Calculated properties

crystal	space group	case	method	result	experimental value
Sc<sub>4</sub>Al<sub>3</sub>N<sub>7</sub>	R3m, No. 160	-	DFT-r2SCAN	wavenumber of the lowest-lying optical phonon at the Brillouin zone centre (negative if imaginary) 100.2 cm^-1; mean phonon thermal conductivity κ<sub>ph</sub> at a temperature of 300 K 16.25 W m⁻¹ K⁻¹; κ<sub>L</sub> perpendicular to c at 300 K 16.19 W m⁻¹ K⁻¹; lattice thermal conductivity parallel to c (300 K) 16.36 W m⁻¹ K⁻¹; isotropic average of the lattice thermal conductivity tensor at 300 K in the absence of isotopic disorder 16.25 W m⁻¹ K⁻¹	-
Ga<sub>2</sub>SiSe	I-42d, No. 122	+1% biaxial strain in the (100) plane	DFT-PBEsol	wavenumber of the lowest-lying optical phonon at the Brillouin zone centre (negative if imaginary) 67.39 cm^-1	-
BaAu2HfSe3S	P1	-	DFT-PBEsol	wavenumber of the lowest-lying optical phonon at the Brillouin zone centre (negative if imaginary) 28.26 cm^-1; ⟨ε<sub>∞</sub>⟩ 8.346; polarization-averaged long-wavelength refractive index 2.889	-
Li2O	Fm-3m	+4.5% uniaxial strain along [001]	DFT-PBEsol	wavenumber of the lowest-lying optical phonon at the Brillouin zone centre (negative if imaginary) 409.8 cm^-1; ⟨ε<sub>∞</sub>⟩ 2.960; polarization-averaged long-wavelength refractive index 1.720; optical birefringence (extraordinary minus ordinary) -0.005	unstrained Li2O (Fm-3m): electronic permittivity = 2.68 (infrared reflectivity), refractive index = 1.64 (at 590 nm)
PbHgSe<sub>2</sub>	I-42d, No. 122	-	DFT-PBEsol	wavenumber of the lowest-lying optical phonon at the Brillouin zone centre (negative if imaginary) 19.47 cm^-1; ⟨ε<sub>∞</sub>⟩ 9.949; polarization-averaged long-wavelength refractive index 3.154	-
A15-type V<sub>3</sub>Ge	-	-1.5% uniaxial strain along [001], other dimensions held	DFT-HSE06	wavenumber of the lowest-lying optical phonon at the Brillouin zone centre (negative if imaginary) 110.8 cm^-1	-
Ga<sub>7</sub>As<sub>3</sub>Sb<sub>4</sub>	R3m, No. 160	-	DFT-r2SCAN	wavenumber of the lowest-lying optical phonon at the Brillouin zone centre (negative if imaginary) 30.04 cm^-1; mean phonon thermal conductivity κ<sub>ph</sub> at a temperature of 300 K 18.80 W m⁻¹ K⁻¹; κ<sub>L</sub> perpendicular to c at 300 K 20.90 W m⁻¹ K⁻¹; lattice thermal conductivity parallel to c (300 K) 14.59 W m⁻¹ K⁻¹; isotropic average of the lattice thermal conductivity tensor at 300 K in the absence of isotopic disorder 19.16 W m⁻¹ K⁻¹	-
Cd2Mg4S3Se3	P3m1	-	DFT-r2SCAN	wavenumber of the lowest-lying optical phonon at the Brillouin zone centre (negative if imaginary) 26.43 cm^-1	-
Ti2Cu2C	R-3m	-	DFT-PBEsol	wavenumber of the lowest-lying optical phonon at the Brillouin zone centre (negative if imaginary) 90.30 cm^-1	-
zinc-blende AlAs	F-43m	-3% uniaxial strain along [110]	DFT-r2SCAN	wavenumber of the lowest-lying optical phonon at the Brillouin zone centre (negative if imaginary) 359.3 cm^-1; ⟨ε<sub>∞</sub>⟩ 8.183; polarization-averaged long-wavelength refractive index 2.861	unstrained AlAs (F-43m): electronic permittivity = 8.16; unstrained AlAs (zincblende, F-43m): refractive index = 3.3 (wavelength between 540 and 590 nm)
SrAg<sub>4</sub>Sb<sub>2</sub>	R-3m, No. 166	+3% uniaxial strain along [11-20]	DFT-PBEsol	wavenumber of the lowest-lying optical phonon at the Brillouin zone centre (negative if imaginary) 42.08 cm^-1	-
TaCuSn	P6<sub>3</sub>/mmc, No. 194	-	PET-OMAD-S (machine-learned potential)	wavenumber of the lowest-lying optical phonon at the Brillouin zone centre (negative if imaginary) 55.80 cm^-1	-